DFT results

crystal; space group; system; expt.; theory; remark; ω_max(Γ) [cm^-1]
MgCl2; -; sheet, +0.5% biaxial strain in its plane; -; r2SCAN; without LO-TO splitting; 397
FrNiH; Cmcm; -; -; r2SCAN; without LO-TO splitting; 1493
ordered HgS0.75Se0.25; Pmn21; -; -; PBEsol; without LO-TO splitting; 275
Cr5Ir; P4/mmm; -; -; SevenNet-l3i5 (machine-learned potential); without LO-TO splitting; 248
inverse spinel NiMn2O4; Imma; -; -; r²SCAN+U; without LO-TO splitting; 610
Cd2Zn3S3Se2; R3m; -; -; SevenNet-l3i5 (machine-learned potential); without LO-TO splitting; 307
Ti2Ru3P2; R3m; -; -; HSE06; without LO-TO splitting; 346
FrLiHgTe2; I-4m2; -; -; PET-MAD-S 1.6 (machine-learned potential); without LO-TO splitting; 264
HfTi2SiC4; P3m1; -; -; PBEsol; without LO-TO splitting; 803
ordered Mg0.5Hg0.5S; R-3m; -; -; WC; without LO-TO splitting; 384
Gd(OH)2Cl; P21/m; -; -; r2SCAN; without LO-TO splitting; 3744
Ru3As7P5; P1; +1% uniaxial deformation along [010]; -; r2SCAN; without LO-TO splitting; 425
KNaCdSnS4; I-4; -; -; PET-OMAD-S (machine-learned potential); without LO-TO splitting; 354
AgVO2(SeO3); Pbcm; -; -; r2SCAN; "has imaginary modes; without LO-TO splitting"; 971
Sr2AgP; R-3m; -; -; PBEsol; without LO-TO splitting; 213
MgCuAl4; C2/m; -; -; PBEsol; without LO-TO splitting; 345
Ni2CuPb; Fm-3m; -; -; PET-OMat-S (machine-learned potential); without LO-TO splitting; 189
AgCs2GaF6; P-3m1; -; -; PBEsol; without LO-TO splitting; 480
zinc blende Ge0.5Si0.5; -; -; Ge0.5Si0.5 (diamond-type random alloy, Fd-3m): highest zone-centre phonon = 490 cm⁻¹ (film, 300 K, Raman scattering); r2SCAN; without LO-TO splitting; 415
MgBi2Te4; R-3m; -; -; rVV10; without LO-TO splitting; 190
Pt2Pd3; I4/mmm; -; -; HSE06; without LO-TO splitting; 211
Ir2MgAl; P4/mmm; -; -; r2SCAN; without LO-TO splitting; 392
fergusonite LaNbO4; -; (010)-plane biaxial strain: +2%; LaNbO4 (C2/c): highest zone-centre phonon = 803 cm⁻¹ (at room temperature, by Raman spectroscopy, on a polycrystal); r2SCAN; without LO-TO splitting; 794
orthorhombic WP; -; -; -; r2SCAN; without LO-TO splitting; 427